Computed values

[r²SCAN] KNaNbOF5 (space group P4/nmm): non-SOC r2SCAN band gap = 5.10 eV
[r²SCAN] C16H18FNO2 (space group C2): non-SOC r2SCAN band gap = 4.16 eV
[r²SCAN] LiZrRhGe (space group F-43m): non-SOC r2SCAN band gap = 1.73 eV
[r²SCAN] Ag2CdSiTe3Se (space group Cm): non-SOC r2SCAN band gap = 0.71 eV
[r²SCAN] YBO3 (space group Ama2): non-SOC r2SCAN band gap = 5.21 eV
[r²SCAN] Tl2Re3S6 (space group C2/c): non-SOC r2SCAN band gap = 1.45 eV
[r²SCAN] C7H13BF3N (space group P21/m): non-SOC r2SCAN band gap = 7.17 eV
[r²SCAN] CaBi2O4 (space group R3m): non-SOC r2SCAN band gap = 1.79 eV
[r²SCAN] Ba3LaYS6 (space group R-3c): non-SOC r2SCAN band gap = 2.60 eV
[r²SCAN] MgHfIrAl (space group F-43m): non-SOC r2SCAN band gap = 1.22 eV
[r²SCAN] CH3NH3SnI3 (space group Pm): non-SOC r2SCAN band gap = 0.58 eV
[r²SCAN] monoclinic lanthanum disulfide: non-SOC r2SCAN band gap = 0.93 eV
[r²SCAN] La2HfVN5 (space group Cmc21): non-SOC r2SCAN band gap = 1.25 eV
[r²SCAN] Rb2ScInTe4 (space group I-42m): non-SOC r2SCAN band gap = 2.19 eV
[r²SCAN] (B2H4Br2)(H2) (space group P-1): non-SOC r2SCAN band gap = 4.34 eV
[r²SCAN] CaPt(BO3)2 (space group R-3): non-SOC r2SCAN band gap = 2.73 eV
[r²SCAN] bodieite (Bi2(SO4)(TeO3)2): non-SOC r2SCAN band gap = 4.05 eV
[r²SCAN] Na2AgPaTe4 (space group P2/m): non-SOC r2SCAN band gap = 0.31 eV
[r²SCAN] silver(I) arsenate (space group P-43n): non-SOC r2SCAN band gap = 0.09 eV [lab value: band gap 1.6 eV (powder)]
[r²SCAN] C13H14N6O3 (space group P-1): non-SOC r2SCAN band gap = 3.25 eV
[r²SCAN] Ba3Sr3Sb4As2 (space group P-62m): non-SOC r2SCAN band gap = 0.25 eV
[r²SCAN] RbLaIn2Br6 (space group R3): non-SOC r2SCAN band gap = 3.20 eV
[r²SCAN] C10H12ClNO (space group P-1): non-SOC r2SCAN band gap = 3.63 eV
[r²SCAN] Ba2CaAl2As4 (space group C2/m): non-SOC r2SCAN band gap = 0.59 eV
[r²SCAN] CaLaGa3S7 (space group P21): non-SOC r2SCAN band gap = 2.70 eV
[r²SCAN] C10H8BrNO2 (space group P-1): non-SOC r2SCAN band gap = 3.03 eV
[r²SCAN] KAuS5 (space group Ibam): non-SOC r2SCAN band gap = 1.98 eV
[r²SCAN] BaSrF4 (space group R-3m): non-SOC r2SCAN band gap = 7.32 eV
[r²SCAN] RbNaPdF6 (space group P312): non-SOC r2SCAN band gap = 2.89 eV
[r²SCAN] CsBaNbO4 (space group P21/m): non-SOC r2SCAN band gap = 5.03 eV
[r²SCAN] ScSe2 (space group C2/m): non-SOC r2SCAN band gap = 1.38 eV
[r²SCAN] CDP (space group P21): non-SOC r2SCAN band gap = 5.97 eV